With r2SCAN, we obtain for SrMg2RhZn in P4/mmm a closest Mg–Rh contact distance of 2.47 Å, a closest Rh–Zn contact distance of 2.47 Å and a closest Sr–Mg contact distance of 3.50 Å.
With r2SCAN+rVV10 with HSE06 band edges, we obtain for K on Ba's site in Ba2HfSe2S2 in I4/mmm (in the growth that favours it most) (remark: further charges may be stable) an E_form (EF at midgap) of 0.42 eV.
Calculations on Ga₉CoCe₂Ge₂ in P4/nmm with r2SCAN yield a cell volume per atom of 18.8 A^3/atom. In experiments on it, the volume is 19.04 Å³/atom (173 K, diffraction).
Calculations on LaAsS in Pnma with HSE06+SOC yield a thermopower of the undoped material at 600 K assuming DOS-proportional scattering of -29 μV/K and a thermopower of the undoped material at 900 K assuming DOS-proportional scattering of -14 μV/K.
With r2SCAN, we obtain for Zn₄SSe₂Te in P-4m2 a lowest zone-center optical phonon frequency (negative if imaginary) of 53.78 cm^-1, a direction-averaged lattice contribution to the thermal conductivity at room temperature of 11.23 W/m-K, a lattice contribution to the thermal conductivity normal to the c axis at room temperature of 12.47 W/m-K, a lattice thermal conductivity κL along c at room temperature of 8.753 W/m-K and a lattice thermal conductivity (κxx + κyy + κzz)/3 at room temperature with one isotope per element of 11.69 W/m-K.
Calculations on ZnCd₂MgSe₄ in I-4 with DD-RSH-CAM with spin-orbit coupling yield a calculated band-gap energy of 2.72 eV.
Calculations on LaBaGe in P4/nmm with r2SCAN yield a product of resistivity and electron mean free path along the least favourable axis of 825 ×10⁻¹⁶ Ω m².
With r2SCAN, we obtain for AlGaB₂P₄ in Cm a CBM effective mass of 0.37 m_0.
With r2SCAN, we obtain for GaZnCa in P6₃/mmc an ε1 at 633 nm of -8.9 and an imaginary part of the relative permittivity at 633 nm of 22.
Calculations on the point defect Znᵢ in amorphous Ti₃₃.₃₃O₆₆.₆₇ (mean over sites, Fermi level at the valence band's top, against hcp Zn) with r2SCAN (remark: the same calculation in HSE06 failed its lab check; a learned potential made the glass) yield a defect formation energy (q = +2) of -4.86 eV, a defect formation energy (q = +1) of -2.14 eV and a defect formation energy (q = 0) of 0.82 eV.
With r2SCAN+rVV10, we obtain for the point defect V_La× in BiAu₂YLa₄ in I4/mcm (La-rich) an energy of formation of 2.02 eV.
With BLYP+U, we obtain for VAlO₄ in F-43m (-2% biaxial strain in the (001) plane) a lowest zone-center optical phonon frequency (negative if imaginary) of -57.41 cm^-1.
With r2SCAN+rVV10, we obtain for NpU₂Rb₂S₆ in C2/m a saturation magnetisation μ_0M_s of 0.31 T and a spin polarisation at the Fermi level of 100 %.
Calculations on Zr₂N₂Se in P6₃/mmc (+0.5% biaxial strain in the (0001) plane) with AM05 yield a calculated min. direct gap of 1.452 eV.
Calculations on InMn₂SbO₆ in R3 with PET-OMat-S (machine-learned potential) (remark: not the ground state) yield an elastic modulus C44 of 59.02 GPa, an isotropic Poisson ratio (VRH) of 0.315, a polycrystalline longitudinal elastic wave velocity vl of 6.203 km/s, a transverse wave speed cT in a polycrystalline solid of 3.225 km/s and a Debye temperature (elastic) of 464.1 K.
Calculations on MgRbCsF₄ in I4mm with r2SCAN yield a cell volume per atom of 17.4 A^3/atom.